Computed values

PBEsol+DMFT run on cubic AgPdRb2F6 [Fm-3m, No. 225] finished: γ = 32.18 mJ/(mol K²)
PBEsol+DMFT run on TaVS4 [C2/m] finished: γ = 27.984 mJ/(mol K²)
PBEsol+DMFT run on tetragonal VTiAs(1 0 0) surface [P4/nmm, No. 129], slab thickness = 7.1 Å finished: γ = 8.916 mJ/(mol K²)
PBEsol+DMFT run on rhombohedral Ga2Ni3Se2 [R-3m, No. 166] finished: γ = 11.872 mJ/(mol K²)
r²SCAN run on rhombohedral Co3Ni2CuS8 [R3m, No. 160] finished: E above hull = 4 meV per atom, crystal binding energy relative to isolated atoms = 4.16 eV per atom, DOS at EF = 0.49 per eV per atom, Sommerfeld constant without mass enhancement = 16.4 mJ/(mol K²), crystal density = 4.93 g cm⁻³
PBEsol+DMFT run on rhombohedral Pb3GaMn4 [R3, No. 146], lattice parameters set to Mn4GaGe3 values finished: γ = 110.16 mJ/(mol K²)
r²SCAN run on orthorhombic Co2MgLa2 [Immm, No. 71] finished: E above hull = 138 meV per atom, crystal binding energy relative to isolated atoms = 3.75 eV per atom, DOS at EF = 0.48 per eV per atom, Sommerfeld constant without mass enhancement = 5.65 mJ/(mol K²), crystal density = 6.08 g cm⁻³
r2SCAN+U run on MnHf(AsO4)2 [I-4m2] finished: phonon contribution to the entropy (T = 50 K) = 12 J/(mol K), phonon contribution to the entropy (T = 100 K) = 53 J/(mol K), phonon contribution to the entropy (T = 200 K) = 148 J/(mol K), phonon contribution to the entropy (T = 298 K) = 227 J/(mol K), phonon contribution to the entropy (T = 600 K) = 400 J/(mol K), phonon contribution to the entropy (T = 1000 K) = 542 J/(mol K)
r²SCAN run on orthorhombic Pt3NiCo2 [Cmmm, No. 65] finished: E above hull = 1 meV per atom, crystal binding energy relative to isolated atoms = 5.33 eV per atom, DOS at EF = 0.75 per eV per atom, Sommerfeld constant without mass enhancement = 10.56 mJ/(mol K²), crystal density = 15.88 g cm⁻³, formation energy E_f calculated with spin–orbit coupling (SOC) = -0.130 eV per atom
PBEsol+DMFT run on tetragonal CoScC2 [P4/nmm, No. 129] finished: γ = 1.616 mJ/(mol K²)
r²SCAN run on orthorhombic Sn2Co [Cmce, No. 64] finished: E above hull = 70 meV per atom, crystal binding energy relative to isolated atoms = 3.68 eV per atom, DOS at EF = 0.34 per eV per atom, Sommerfeld constant without mass enhancement = 2.40 mJ/(mol K²), crystal density = 8.71 g cm⁻³, formation energy E_f calculated with spin–orbit coupling (SOC) = 0.073 eV per atom
PBEsol+DMFT run on monoclinic Co2La6N [C2/m, No. 12] finished: γ = 21.717 mJ/(mol K²)
r²SCAN run on rhombohedral Pd3CaCs2F12 [R-3m, No. 166] finished: E above hull = 50 meV per atom, crystal binding energy relative to isolated atoms = 3.77 eV per atom, DOS at EF = 0.06 per eV per atom, Sommerfeld constant without mass enhancement = 2.3 mJ/(mol K²), crystal density = 4.38 g cm⁻³
PBEsol+DMFT run on β-Nb2N [P-31m, No. 162] finished: γ = 3.027 mJ/(mol K²)
r²SCAN run on orthorhombic In9Ru4Y11 [Cmmm, No. 65] finished: E above hull = 7 meV per atom, crystal binding energy relative to isolated atoms = 4.41 eV per atom, DOS at EF = 0.47 per eV per atom, Sommerfeld constant without mass enhancement = 26.4 mJ/(mol K²), crystal density = 6.93 g cm⁻³
r²SCAN run on tetragonal CuPt2Cr [I4/mmm, No. 139] finished: E above hull = 0.0 meV per atom, crystal binding energy relative to isolated atoms = 5.03 eV per atom, DOS at EF = 0.38 per eV per atom, Sommerfeld constant without mass enhancement = 3.60 mJ/(mol K²), crystal density = 15.07 g cm⁻³, formation energy E_f calculated with spin–orbit coupling (SOC) = -0.326 eV per atom
PBEsol+DMFT run on orthorhombic WV2HfN4 [Pmm2, No. 25], lattice parameters set to HfNb2WN4 values finished: γ = 14.680 mJ/(mol K²)
r²SCAN run on orthorhombic InCoSc [Cmcm, No. 63] finished: E above hull = 35 meV per atom, crystal binding energy relative to isolated atoms = 4.06 eV per atom, DOS at EF = 0.33 per eV per atom, Sommerfeld constant without mass enhancement = 2.34 mJ/(mol K²), crystal density = 6.75 g cm⁻³
r²SCAN run on tetragonal Al2PdNi9 [P4/mmm, No. 123] finished: E above hull = 64 meV per atom, crystal binding energy relative to isolated atoms = 4.68 eV per atom, DOS at EF = 0.74 per eV per atom, Sommerfeld constant without mass enhancement = 20.9 mJ/(mol K²), crystal density = 8.49 g cm⁻³
r2SCAN+rVV10 run on triclinic CuC2O2N2H10Cl2 [P-1, No. 2] finished: CV at 50 K = 51 J/(mol K), CV at 100 K = 114 J/(mol K), CV at 200 K = 173 J/(mol K), CV at 298 K = 209 J/(mol K), CV at 600 K = 296 J/(mol K), CV at 1000 K = 365 J/(mol K)
r²SCAN run on trigonal GaAu2Mg7 [P3m1, No. 156] finished: E above hull = 56 meV per atom, crystal binding energy relative to isolated atoms = 2.49 eV per atom, DOS at EF = 0.35 per eV per atom, Sommerfeld constant without mass enhancement = 8.2 mJ/(mol K²), crystal density = 5.07 g cm⁻³, formation energy E_f calculated with spin–orbit coupling (SOC) = -0.341 eV per atom
PBEsol+DMFT run on orthorhombic CrTi6Sb2 [Amm2, No. 38] finished: γ = 23.832 mJ/(mol K²)
r²SCAN run on cubic CuIrRhTa [F-43m, No. 216] finished: E above hull = 26 meV per atom, crystal binding energy relative to isolated atoms = 6.59 eV per atom, DOS at EF = 0.16 per eV per atom, Sommerfeld constant without mass enhancement = 1.48 mJ/(mol K²), crystal density = 15.62 g cm⁻³, formation energy E_f calculated with spin–orbit coupling (SOC) = -0.492 eV per atom
r²SCAN run on La2Ni3PdP4 [P-4m2] finished: E above hull = 20 meV per atom, crystal binding energy relative to isolated atoms = 5.01 eV per atom, DOS at EF = 0.37 per eV per atom, Sommerfeld constant without mass enhancement = 8.8 mJ/(mol K²), crystal density = 7.08 g cm⁻³
r²SCAN run on antifluorite Rh2P finished: phonon contribution to the entropy (T = 50 K) = 4.5 J/(mol K), phonon contribution to the entropy (T = 100 K) = 20.1 J/(mol K), phonon contribution to the entropy (T = 200 K) = 53.4 J/(mol K), phonon contribution to the entropy (T = 298 K) = 78.6 J/(mol K), phonon contribution to the entropy (T = 600 K) = 127.8 J/(mol K), phonon contribution to the entropy (T = 1000 K) = 165.3 J/(mol K)
r²SCAN run on Ti4AuIn3 [P4/mmm] finished: E above hull = 21 meV per atom, crystal binding energy relative to isolated atoms = 3.98 eV per atom, DOS at EF = 0.56 per eV per atom, Sommerfeld constant without mass enhancement = 10.56 mJ/(mol K²), crystal density = 8.21 g cm⁻³, formation energy E_f calculated with spin–orbit coupling (SOC) = -0.324 eV per atom
r²SCAN run on hexagonal MgS [P63mc, No. 186], initial symmetry P63mc finished: minimum optical phonon frequency ω_min at the Γ point (imaginary modes negative) = 47.52 1/cm, orientation-averaged linear thermal expansion coefficient αL(300 K) = 5.016 10⁻⁶/K, linear thermal expansion coefficient perpendicular to the c axis at 300 K = 4.903 10⁻⁶/K, linear thermal expansion coefficient parallel to the c axis at 300 K = 5.241 10⁻⁶/K, thermodynamic Grüneisen parameter γth at 300 K = 0.572, heat capacity at 300 K under constant pressure = 43.70 J/(mol K); vs experiment: MgS (Fm-3m): heat capacity 45.6 J/(mol K) (298.15 K, evaluated compilation); MgS (cubic, Fm-3m): linear thermal expansion coefficient 14.6 10⁻⁶/K
r2SCAN+rVV10 run on orthorhombic BiYbSr2Na3As2 [Amm2, No. 38] finished: E above hull = 76 meV per atom, crystal binding energy relative to isolated atoms = 2.98 eV per atom, DOS at EF = 0.10 per eV per atom, Sommerfeld constant without mass enhancement = 2.07 mJ/(mol K²), crystal density = 5.23 g cm⁻³, formation energy E_f calculated with spin–orbit coupling (SOC) = -0.941 eV per atom
r²SCAN run on orthorhombic GaCo3Gd3 [Cmcm, No. 63] finished: E above hull = 52 meV per atom, crystal binding energy relative to isolated atoms = 4.37 eV per atom, DOS at EF = 0.67 per eV per atom, Sommerfeld constant without mass enhancement = 11.13 mJ/(mol K²), crystal density = 8.64 g cm⁻³
r2SCAN+rVV10 run on rhombohedral GaGeS [R-3m, No. 166] finished: CV at 50 K = 18.3 J/(mol K), CV at 100 K = 39.3 J/(mol K), CV at 200 K = 61.2 J/(mol K), CV at 298 K = 68.1 J/(mol K), CV at 600 K = 72.9 J/(mol K), CV at 1000 K = 74.1 J/(mol K)
PBEsol+DMFT run on rhombohedral ZnNiIrBa [R3m, No. 160] finished: γ = 6.684 mJ/(mol K²)
r2SCAN+rVV10 run on (H3O)(HF)3F [P-1] finished: phonon contribution to the entropy (T = 50 K) = 23 J/(mol K), phonon contribution to the entropy (T = 100 K) = 62 J/(mol K), phonon contribution to the entropy (T = 200 K) = 124 J/(mol K), phonon contribution to the entropy (T = 298 K) = 172 J/(mol K), phonon contribution to the entropy (T = 600 K) = 284 J/(mol K), phonon contribution to the entropy (T = 1000 K) = 387 J/(mol K)